DFT results

crystal, symmetry, system, measured, method, B0 [GPa]
Al2 Fe9 Zn1, P3̄m1, -, -, GGA-PBEsol, 170
vanadium aluminium carbide MAX phase, P6₃/mmc, -, bulk modulus = 201 GPa (MAX phase), r²SCAN, 186
RaFe₂O₃(OH)₂·9H₂O, P1̄, -, -, r2SCAN+U+rVV10, 29
Al2 Ni1 S4, C2/m, -, -, r2SCAN+rVV10, 45
Li2 O6 Sn1 V2, Pnma, -, -, r2SCAN+U, 123
C4 Hf1 W2 Zr1, C2/m, -, -, SevenNet-0 (machine-learned potential), 311
Er1 Zn2, Imma, -, -, r²SCAN, 78
Pd4 Rh1 Zn5, P4/mmm, -, -, r²SCAN, 168
rock-salt ZrN, Fm-3m, -, bulk modulus = 248 GPa, GGA-PBE, 251
Ba3 C4 Rh1, C2/m, -, -, r²SCAN, 46
Fe4 Mo1 V5, P4/mmm, -, -, r²SCAN, 136
Cu4 Mg2 Sr1, I4/mcm, -, -, r²SCAN, 54
S3 Se1 Sn1 Sr2, Ama2, -, -, r2SCAN+rVV10, 34
Nb14 O28 Sr5, P6̄, -, -, r²SCAN, 100
Co3 Ge1 Zn2, C2/m, -, -, r²SCAN, 155
Ag1 Hf1 Pt6, P4/mmm, -, -, r²SCAN, 230
Zn2InGa, P4/mmm, -, -, SG4, 64
C1 Ti1 Zr1, C2/m, -, -, r²SCAN, 128
B2 Ba1 Se5 Sr1, P1, -, -, MACE-MPA-0 (machine-learned potential), 18
Cu2 Mg1 Sn1 Te4, I4̄2m, -, -, r2SCAN+rVV10, 50
In1 Nb1 Ti1 V1, F4̄3m, -, -, r²SCAN, 124
HfCo4Al8, I4/mmm, -, -, r²SCAN, 158
V3O7, C2/c, -, -, r2SCAN+U, 83
Mo1 Pd1 Ti2, P4/mmm, -, -, r²SCAN, 173
B4 Ca1 Ni4, P4₂/n, -, -, r²SCAN, 187
Cr1 Ru3, Pm3̄m, in the CrCo₃ lattice, -, MACE-MPA-0 (machine-learned potential), 792
Nb1 Si6 V2, C222, -, -, r²SCAN, 185
O'3-sodium nickel dioxide, -, -, "bulk modulus = 119.6 GPa (monoclinic Jahn-Teller distorted layered, 290 K, high-pressure neutron powder diffraction)", r2SCAN+U, 126
Fe2 La1 P2, I4/mmm, -, -, r²SCAN, 96
Al1 Li2 Mg12 O16 Sc1, R3̄m, -, -, r2SCAN+rVV10, 161
marcasite-type cobalt diselenide, -, -, -, GGA-PBEsol, 128
Cd1 Si1 Te4 Tl2, I4̄2m, -, -, r²SCAN, 24